Computed values

MgCoCrO4 (Imma) by r²SCAN+U -> enthalpy of formation -2.19 eV per atom
gamma-Co<sub>2</sub>Zn<sub>11</sub> by r²SCAN -> mean atomic volume 13.3 A^3/atom [observed: volume 13.86 Å³/atom (296 K, diffraction)]
ErFe2Si2 (I4/mmm) by r²SCAN -> crystallographic density D<sub>x</sub> 7.28 g/cc, E<sub>hull</sub> (compound itself excluded from the hull) -49 meV per atom, DOS at E<sub>F</sub> 0.28 per eV per atom
trigonal CdO (P3<sub>2</sub>21), constrained to the HgO lattice by HSE06+D3(BJ) (remark: doubtful) -> calculated energy band gap 0.32 eV [observed: unstrained CdO (Fm-3m): optical gap 2.5 eV (direct)]
tetragonal Ir<sub>4</sub>ScTi<sub>3</sub> (P4/mmm) by r²SCAN -> orbital-resolved DOS at E<sub>F</sub> for Sc 3d (eV⁻¹ per Sc atom) 0.84, orbital-resolved DOS at E<sub>F</sub> for Ti 3d (eV⁻¹ per Ti atom) 1.23, orbital-resolved DOS at E<sub>F</sub> for Ir 5d (eV⁻¹ per Ir atom) 0.34
non-crystalline Ge–As–Te–S (15 at.% Ge, 29 at.% As, 10 at.% Te and 46 at.% S) by r²SCAN+rVV10 (remark: a learned potential made the glass) -> dens. 3.541 g/cc, modulus of elasticity 19.270 GPa, average coordination number Z 2.587, mean bond distance 2.349 Å, E<sub>form</sub> -0.110 eV per atom
orthorhombic TlZr<sub>5</sub> (Cmmm) by r²SCAN-L -> N(E) within ~0.2 eV of E<sub>F</sub> 1.180 states/eV per atom
monoclinic K<sub>2</sub>Li<sub>2</sub>S<sub>4</sub>Zr (C2/m) by r²SCAN -> energy above the convex hull 0.0 meV per atom, cohesive energy per atom 4.15 eV per atom, crystallographic density D<sub>x</sub> 2.66 g/cc
trigonal C<sub>3</sub>Si<sub>2</sub>Ti (P3m1) by r²SCAN+D3(BJ)-ATM -> mean atomic volume 11.1 A^3/atom
Ba3TiNb2O9 (P-3m1) by r²SCAN+U -> average on-site harmonic force constant for barium 111 N/m, average on-site harmonic force constant for titanium 245 N/m, average on-site harmonic force constant for niobium 361 N/m, average on-site harmonic force constant for oxygen 150 N/m
Ir<sub>3</sub>Ge<sub>7</sub> (100) deposited on tetragonal YSi<sub>2</sub> (001) by r²SCAN+rVV10 -> minimum atom–atom distance between film and substrate 2.46 Å
La2Cu2GeSi (P-6m2) by r²SCAN -> second-order elastic constant C<sub>11</sub> 165 GPa, second-order elastic constant C<sub>12</sub> 44.7 GPa, second-order elastic constant C<sub>13</sub> 61.1 GPa, second-order elastic constant C<sub>33</sub> 109 GPa, second-order elastic constant C<sub>44</sub> 48.2 GPa
monoclinic Co<sub>2</sub>La<sub>3</sub>Sn<sub>4</sub> (C2/m) by r²SCAN -> magnetization M 0.00 Bohr magnetons per atom
monoclinic AgCl<sub>6</sub>Hg<sub>2</sub>K (C2/c) by r²SCAN+rVV10 -> principal EFG component V<sub>zz</sub> at the K site 0.63 ×10²¹ V/m², (V<sub>xx</sub> − V<sub>yy</sub>)/V<sub>zz</sub> at the K site 0.06, magnitude of the K quadrupole coupling constant 0.920 MHz, highest K NQR frequency 0.460 MHz, principal EFG component V<sub>zz</sub> at the Ag site 8.13 ×10²¹ V/m², (V<sub>xx</sub> − V<sub>yy</sub>)/V<sub>zz</sub> at the Ag site 0.45
LuNb2Al4 (I4/mmm) by HSEsol -> calculated energy band gap 0.00 eV
AsP2BrO8 (C2/m) by r²SCAN+SOC -> valence-band spin splitting Δ<sub>v</sub> 0.00 meV, spin-splitting parameter α of the valence band 0.00 eV Å, conduction-band spin splitting Δ<sub>c</sub> 0.00 meV, k-linear conduction-band spin-splitting coefficient 0.00 eV Å
rhombohedral Au<sub>3</sub>S<sub>3</sub>Sb (R3c), P<sub>S</sub> by r²SCAN with HSE06 band edges -> PL FWHM (300 K, hole capture, initial charge -1) 0.23 eV
hexagonal Al<sub>4</sub>Ba<sub>3</sub>Zn<sub>2</sub> (P-6m2) by r²SCAN -> magnetization M 0.02 Bohr magnetons per atom
trigonal C<sub>6</sub>NbSi<sub>2</sub>W<sub>3</sub> (P3m1) by HSE -> mean atomic volume 12.0 A^3/atom
tetragonal Ge<sub>8</sub>La<sub>3</sub>Sr (P-4m2) by r²SCAN -> Re ε<sub>r</sub> at 633 nm wavelength -5.8, imaginary permittivity ε″ at 633 nm 17
V2PtPdGa2 (P-6m2) by GGA-PBEsol (remark: not the ground state; doubtful) -> mean atomic volume 14.0 A^3/atom
CuAu-I ordered InGaAs2 (P-4m2), In vacancy, an ordered alloy by r²SCAN (remark: v_In can rearrange into a lower defect; at or just beyond a band edge in HSE06) -> (-2/-3) thermodynamic transition level above the valence band edge 0.50 eV
cubic AsCu<sub>3</sub> (Pm-3m) by WC -> mean atomic volume 23.2 A^3/atom [observed: AsCu3 (P-3c1): volume 13.48 Å³/atom (diffraction)]
orthorhombic Ba<sub>2</sub>F<sub>5</sub>O<sub>8</sub>Si<sub>2</sub>Y<sub>3</sub> (Pba2) by HSE -> optical permittivity ε<sub>opt</sub> 2.78, RI 1.67, optical anisotropy Δn 0.033, sub-gap reflectivity R 0.063, electronic polarizability 25.4 Å³ per formula unit